Calculations on a (101)-oriented tetragonal scheelite bismuth orthovanadate surface (Bi-terminated, with O beneath, from the bulk band edges) with HSE06 yield a surface ionization energy of 6.55 eV.
With PBEsol, we obtain for Ag4TeO5 [I4/m, no. 87] an energy of formation of -0.43 eV/atom.
Calculations on PdBa [Cmcm, no. 63] with r²SCAN yield a shear modulus of 14.6 GPa, a Young's modulus of 38.2 GPa, a Poisson ratio of 0.31, a density of 6.61 g/cm³, a hydrostatic bulk modulus of 33.6 GPa and a universal anisotropy index of 0.30.
With evGW0, we obtain for In3Ru [P42/mnm, no. 136] (single point on the r2SCAN geometry) a calculated least direct gap of 0.91 eV.
Calculations on lithium yttrium bromide (Li3YBr6) [C2, no. 5] with r²SCAN yield a r2SCAN gap without the coupling of 4.61 eV.
With r²SCAN with HSE06 band edges, we obtain for a substitutional N impurity at the O site (NO) in Mo3Bi10O24 [C2, no. 5] (Wyckoff position 4c at (0.18, 0.14, 0.84), growth conditions giving the defect its lowest formation energy) (remark: further charges may be stable) a formation energy with Fermi level in mid gap of 2.38 eV.
Calculations on AlP3 [R-3m, no. 166] with r²SCAN yield an electrons per atom (filled shells, Al 3p) of 1.8, an electrons per atom (filled shells, P 3p) of 3.5 and a band centre from the Fermi level (filled shells, P 3p) of -3.92 eV.
Calculations on Tb2CdGe2 [P4/mbm] with r²SCAN yield an electrons per atom (filled shells, Tb 5d) of 2.3, a band centre from the Fermi level (filled shells, Tb 5d) of -2.33 eV, an electrons per atom (filled shells, Cd 4d) of 9.9, a band centre from the Fermi level (filled shells, Cd 4d) of -9.18 eV, an electrons per atom (filled shells, Ge 4s) of 1.4 and a band centre from the Fermi level (filled shells, Ge 4s) of -8.90 eV.
Calculations on n-type carriers in ZnBaOTe [P63mc, no. 186] with r²SCAN + SOC yield a Seebeck coefficient at 600 K (doping 1e+18 per cm³) of -512 μV/K, a Seebeck coefficient at 600 K (doping 1e+19 per cm³) of -327 μV/K, a Seebeck coefficient at 600 K (doping 1e+20 per cm³) of -189 μV/K and a Seebeck coefficient at 600 K (doping 1e+21 per cm³) of -70 μV/K.
Calculations on potassium hexacyanoplatinate (K2Pt(CN)6) [P-31m, no. 162] with r²SCAN yield a highest phonon frequency of 2279 cm-1, a mean phonon frequency of 524 cm-1, a Debye temperature of the mean phonon frequency of 1006 K, a widest phonon gap of 1741 cm-1, a zero point energy of 97.5 meV/atom and an isochoric specific heat at 298 K of 0.641 J/(g K).
With r²SCAN, we obtain for U2LaNa3N6 [C2/m, no. 12] a mean Bader charge (Na) of 0.84 e, a mean Bader charge (La) of 1.86 e, a mean Bader charge (U) of 2.46 e and a mean Bader charge (N) of -1.55 e.
With r²SCAN, we obtain for Cr5ZrP3 [P21/m, no. 11] an elastic constant (C44) of 122 GPa, an elastic constant (C55) of 112 GPa, an elastic constant (C66) of 108 GPa, an elastic constant (C15) of -2.5 GPa, an elastic constant (C25) of 5.9 GPa and an elastic constant (C35) of -4.3 GPa.
With r²SCAN, we obtain for CoV2S4 [C2/m] a mean on site force constant (Co) of 72 N/m, a mean on site force constant (V) of 174 N/m and a mean on site force constant (S) of 149 N/m.
With an estimate of Ce³⁺'s light (r²SCAN+U ΔSCF and a learned potential's force constants), we obtain for CaSrLi3PN4 [P21, no. 4] an estimated Stokes shift of Ce³⁺ of 0.51 eV and an estimated width of each of Ce³⁺'s two emission bands at 300 K of 296 meV.
With r²SCAN+rVV10, we obtain for KCaLaCl6 [P-31c] a calculated band gap of 5.21 eV.
Calculations on Ru2MnV5 [I4/mmm, no. 139] with r²SCAN yield a shear modulus of 101 GPa, a Young's modulus of 245 GPa, a Poisson ratio of 0.22, a density of 8.20 g/cm³, a hydrostatic bulk modulus of 145 GPa and a universal anisotropy index of 0.40.